r²SCAN+rVV10 predicts that La4YTe7 (Cm) has an electrons per atom (filled shells, Te 5p) of 4.5 and a band centre from the Fermi level (filled shells, Te 5p) of -3.33 eV.
SevenNet-0+D3(BJ) (machine-learned potential) gives ordered Hf0.75Zr0.25O2 (Cm, monoclinic) a bulk modulus of 193 GPa.
r²SCAN predicts that AcPd4Cd (F-43m, cubic) has a field gradient Vzz (Ac) of 0.00 ×10²¹ V/m², a field gradient Vzz (Pd) of -8.85 ×10²¹ V/m², a field gradient's asymmetry (Pd) of 0.00, a quadrupole coupling size (Pd) of 141 MHz, a highest NQR line (Pd) of 42.4 MHz and a field gradient Vzz (Cd) of 0.00 ×10²¹ V/m².
optB88-vdW gives NiPt3Al8 (Pm-3m, cubic) a lowest optical phonon at the zone centre (negative if imaginary) of 101.3 cm⁻¹.
r²SCAN with HSE06 band edges predicts that Li substituting for Ca in Ca3MgO4 (Cmmm, orthorhombic) (2a (0, 0, 0), allowed μi giving the lowest defect ΔHf) has a formation energy with Fermi level in mid gap of -0.77 eV.
r²SCAN+D3(BJ) predicts that a two-dimensional (2D) nanosheet of RhSb3S8 (R-3m, rhombohedral) (1L) has a cleavage energy of 0.36 J/m².
HSE06 predicts that the Ge–Si complex (Ge(Si)–Si(N)) in beta-Si3N4 (remark: some electrons of Ge_Si–Si_N(-3) may be the host's own; Ge_Si–Si_N can rearrange into a lower defect; shallow levels aren't counted) has a lowest stable charge of -3 e.
r²SCAN+rVV10 gives glassy Te0.68Se0.16Ge0.11Si0.05 (remark: a learned potential made the glass; this method failed its lab check; its conductivities tend to be low) a Allen-Feldman thermal conductivity at 300 K of 0.122 W/(m K) and a thermal diffusivity at 300 K of 0.107 mm²/s.
r²SCAN+D3(BJ) predicts that SiO2 (C2221, orthorhombic) (uniaxially strained by +4.5% along [001], zero transverse strain) (remark: doubtful: the cell's symmetry or starting geometry may have kept it from a lower structure) has a lowest optical phonon at the zone centre (negative if imaginary) of -28.40 cm⁻¹ and a mean electronic relative permittivity of 2.139. Measurements on unstrained SiO2 (amorphous) find an electronic permittivity of 2.15 (high-frequency dielectric constant).
HSE06 gives CuCdGaS3 (Cm, monoclinic) a calculated band gap of 1.42 eV.
HSE06 gives Pd2Co3Pt2Ni (I-4m2, tetragonal) (+1.5% equibiaxial strain in (100)) a net moment of 1.14 μB per atom.
r²SCAN + spin-orbit coupling predicts that hole carriers in Ba7Bi4O (C2/m, monoclinic) (remark: The undoped crystal's own electrons and holes change the coefficient by 10 μV/K or more up to 10¹⁸ per cm³ at 600 K and up to 10¹⁹ at 900 K, and the second set's often at heavier doping and lower temperature too. Those values, of which some even have their sign reversed, hang on the gap, and on giving electrons and holes the same relaxation time. r2SCAN usually makes a gap too narrow. HSE06 gives these bands a gap of 1.09 eV) has a Seebeck coefficient at 900 K (doping 1e+18 per cm³) of -288 μV/K, a Seebeck coefficient at 900 K (doping 1e+19 per cm³) of 394 μV/K, a Seebeck coefficient at 900 K (doping 1e+20 per cm³) of 325 μV/K and a Seebeck coefficient at 900 K (doping 1e+21 per cm³) of 126 μV/K.
r²SCAN predicts that NaAuSe2 (P21/c, monoclinic) has a shear modulus of 14.1 GPa, a Young's modulus of 36.4 GPa, a Poisson ratio of 0.29, a density of 6.46 g/cm³, a hydrostatic bulk modulus of 28.3 GPa and a universal anisotropy index of 1.4.
r²SCAN predicts that chalcopyrite CuGaTe2 (I-42d) has a lattice constant a of 6.030 Å and a lattice constant c of 12.014 Å. As measured, it has a = 6.019, c = 11.931 Å (polycrystal, 99% dense, powder XRD).
r²SCAN+rVV10 predicts that Ag2SeBr5 (Cmcm) has an energy of formation of -0.23 eV per atom.
r²SCAN predicts that Pt3Cu4Au2 (C2/m) has a nearest neighbours (Cu–Au) of 2.63 Å, a nearest neighbours (Cu–Cu) of 2.63 Å and a nearest neighbours (Pt–Cu) of 2.64 Å.
r²SCAN+rVV10 gives C16H10BrN4O3Re (P-1, triclinic) a volume of 11.5 Å³ per atom.
r²SCAN+U predicts that Fe3Al2Si3O12 (Ia-3d) has a spin moment of Fe of 3.56 μB.
r²SCAN gives YPt3Sn (I4mm, tetragonal) a nearest neighbours (Pt–Sn) of 2.55 Å and a nearest neighbours (Y–Pt) of 2.93 Å.
PBEsol+DMFT at 600 K with a fixed double counting gives Fe5Ga (Cmmm) a magnetic ions' share of the states at the poorer edge of the gap by DMFT, taken as 0 if there is no gap or a wide band sets it of 0.00 % and a mean lasting moment of the Fe atoms by DMFT of 1.74 μB.
r²SCAN with HSE06 band edges gives a vacant F site in K3(CO3)F (R-3c, rhombohedral) a zero phonon line (hole capture at charge 0) of 3.83 eV, a relaxation energy (hole capture at charge 0) of 0.90 eV, a mean phonon energy (hole capture at charge 0) of 51 meV, a lower bound on the Huang Rhys factor (hole capture at charge 0) of 17.6, a classical barrier to nonradiative capture (hole capture at charge 0) of 2.39 eV and an emission peak if radiative (hole capture at charge 0) of 2.93 eV.
r²SCAN predicts that RuRh4Ga5 (P4/mmm, tetragonal) has a unscreened plasma energy of free electrons of 4.43 eV, a least unscreened plasma energy over polarisations of 4.15 eV, a lowest plasmon of 19.57 eV, a sunlight absorbed by an opaque piece of 47 %, a daylight through a 10 nm film of 28 % and a width of hyperbolic range of 0.00 eV.
r²SCAN predicts that TaMoCo4 (P-3m1, trigonal) has a site moments (Ta) of 0.13 μB and a site moments (Mo) of 0.33 μB.
HSE06 gives MnS6F2 (C2/m, monoclinic) (alternating spin-up and spin-down (110) planes) a largest spin moment on one atom of 4.244 μB.
DFT (HSE06) gives Li4NbO5 (P-1, triclinic) (start: HSE06) a band gap of the HSE06 run from which G0W0 starts of 1.91 eV.
r²SCAN gives CuZnS2 (R3m, rhombohedral) an absorption of a small sphere in water (400 to 700 nm) of 8.6 μm²/μm³ and an absorption of a small sphere in water (700 to 1350 nm) of 40 μm²/μm³.
r²SCAN+rVV10 predicts that Pb4SnTe5 (R-3m, rhombohedral) has a volume of 33.7 Å³ per atom.
r²SCAN predicts that Y3Al (Pm-3m, cubic) has a density of states within about 0.2 eV of the Fermi level of 1.170 states/eV per atom, a mean Fermi velocity of 3.154 10⁵ m/s, a Drude plasma energy (mean over directions) of 3.805 eV and a resistivity times mean free path, ρλ (mean over directions) of 13.00 10⁻¹⁶ Ω m².
r²SCAN+U predicts that Ca4Fe9O17 (P1) has an energy above hull of 13 meV/atom and a density of 4.36 g/cm³.
r²SCAN predicts that CdZrF6 (P-31c, trigonal) has a calculated smallest direct gap of 6.665 eV.
r²SCAN predicts that K2HfF6 (Fm-3m) has an elastic constant (C11) of 27.5 GPa, an elastic constant (C12) of 13.0 GPa and an elastic constant (C44) of 6.1 GPa.
r²SCAN gives Fe4CoRhSi2 (P-4m2) an energy of formation of -0.36 eV per atom.